First-principles data

Ca3AgP (Pnma)
functional: r2SCAN+rVV10
density of electronic states at εF: 0.54 per eV per atom

SrZn₂GaSn (#107)
functional: DFT-r2SCAN
single-crystal elastic constant C11: 104 GPa
single-crystal elastic constant C12: 27.6 GPa
single-crystal elastic constant C13: 33.3 GPa
single-crystal elastic constant C33: 108 GPa
single-crystal elastic constant C44: 29.8 GPa
single-crystal elastic constant C66: 29.7 GPa

AgIO₃ (#29)
functional: LAK
V/N: 17 Å³ per atom
measured: volume = 15.94 Å³/atom (diffraction)

BaLa₄Ag₅ (#123)
functional: DFT-r2SCAN
450 nm reflectance: 43 %
550 nm reflectance: 53 %
633 nm reflectance: 46 %
650 nm reflectance: 47 %

RbAuUSe₂S (#12)
functional: r2SCAN+rVV10
magnetic moment: 0.0 Bohr magnetons per atom

PtNi₂ (#12)
functional: MEAM (force field)
V/N: 12 Å³ per atom

MgSe (Pmmn)
functional: r2SCAN+rVV10 shifted to the HSE06 gap
index of refraction along a at a wavelength of 589 nm: 2.12
refractive index at 589 nm for light polarized along b: 2.15
n (E ∥ c, λ = 589 nm): 2.10
measured: MgSe (halite type, Fm-3m): refractive index = 2.48 (at 589 nm); MgSe (phase not stated): refractive index = 2.42 (at 589 nm)

VNiIr₂ (#123)
functional: DFT-r2SCAN
computed Eg (with SOC): 0.00 eV

In₂SeS₂ (#109)
functional: r2SCAN+rVV10
Vzz at the In nucleus: -9.55 ×10²¹ V/m²
asymmetry parameter of the electric field gradient at In: 0.66
magnitude of the In quadrupole coupling constant: 178 MHz
highest nuclear quadrupole resonance frequency of indium: 28.6 MHz
Vzz at the Se nucleus: -35.0 ×10²¹ V/m²
asymmetry parameter of the electric field gradient at Se: 0.22

K₄CeY₃Se₈ (#166)
functional: r2SCAN+rVV10
E_hull: 4 meV atom⁻¹
cohesion energy: 4.71 eV atom⁻¹
D_calc: 4.24 g/cm^3

MnIr (P-6m2)
functional: DFT-r2SCAN
magnetic moment: 0.0 Bohr magnetons per atom

Ge (100) (Fd-3m) grown on BaTiO₃ (100) (Amm2)
functional: r2SCAN+rVV10 with HSE06 band edges
valence band discontinuity ΔEv (positive if higher in Ge): 3.21 eV
conduction band discontinuity ΔEc (positive if higher in Ge): 0.366 eV
measured: the interface of Ge with BaTiO3: conduction band offset = 0.1 eV (in size, approximate; epitaxial a-axis film on Ge with half-monolayer Sr template)

AgZn₂GaSe₄ (#6)
functional: HSE06+SOC
intrinsic Seebeck coefficient at 300 K with DOS scattering: -892 uV/K
intrinsic Seebeck coefficient at 600 K with DOS scattering: -466 uV/K
intrinsic Seebeck coefficient at 900 K with DOS scattering: -316 uV/K

MgGa₆Al₃ (#11)
functional: DFT-r2SCAN
n(Ga 4s) per atom summed over filled states: 1.2
band center ε_4s − EF of occupied Ga states: -5.56 eV
n(Ga 4p) per atom summed over filled states: 2.1
band center ε_4p − EF of occupied Ga states: -4.20 eV
n(Al 3p) per atom summed over filled states: 1.8
band center ε_3p − EF of occupied Al states: -4.97 eV

Pb₃(B₃O₇)(NO₃) (#62)
functional: DFT-r2SCAN
splitting of the top two valence bands: 0.00 eV

LaCu₄ (#139)
functional: DFT-r2SCAN
unscreened plasma frequency: 5.35 eV
rms Fermi velocity ⟨v_F²⟩^(1/2): 6.13 ×10⁵ m/s
interconnect figure of merit ρλ: 11.1 ×10⁻¹⁶ Ω m²
smallest intraband plasma frequency: 5.22 eV
largest principal value of ωp: 5.42 eV
ρλ product along the best axis: 10.9 ×10⁻¹⁶ Ω m²

Cu3In2(PO4)4 (P21/c)
functional: DFT-r2SCAN
mean on-site interatomic force constant (IFC) for Cu: 203 N/m
mean on-site interatomic force constant (IFC) for In: 264 N/m
mean on-site interatomic force constant (IFC) for P: 978 N/m
mean on-site interatomic force constant (IFC) for O: 344 N/m

film of SiC₂N₄ (111) (Pn-3m) on TlAgTe (100) (Pnma)
functional: r2SCAN+rVV10
minimum atom–atom distance between film and substrate: 2.53 Å

TlGdSe₄ (#125)
functional: r2SCAN+rVV10
E_hull: 0.0 meV atom⁻¹
cohesion energy: 3.96 eV atom⁻¹
D_calc: 7.00 g/cm^3
formation energy per atom including spin-orbit coupling: -1.026 eV atom⁻¹

C₂₀H₈N₂S₄ (#14)
functional: r2SCAN+rVV10
E_hull: 227 meV atom⁻¹
cohesion energy: 5.63 eV atom⁻¹
D_calc: 1.73 g/cm^3

Y₆RuO₁₂ (#148), (10-11)-oriented surface, top layer O, then YO
functional: DFT-r2SCAN
local moment on the ruthenium atoms nearest the surface: 1.58 μ_B

Rb₃AlF₆ (#139), on the lattice of Cs3AlF6
functional: G0W0+BSE
Eb (lowest direct exciton): 1.525 eV
refractive index n at 589 nm with electron-hole interaction: 1.370

Th₄N₂Sb₂SO (#21)
functional: DFT-r2SCAN
V/N: 23 Å³ per atom

alpha-SnSe (#62), substitutional nitrogen impurity at the selenium site (N_Se), in the growth that favours it most
functional: r2SCAN+rVV10 with HSE06 band edges
defect formation energy of the +1 charge state for EF at the valence band edge: 3.09 eV
defect formation energy of the 0 charge state for EF at the valence band edge: 2.73 eV
defect formation energy of the -1 charge state for EF at the valence band edge: 2.73 eV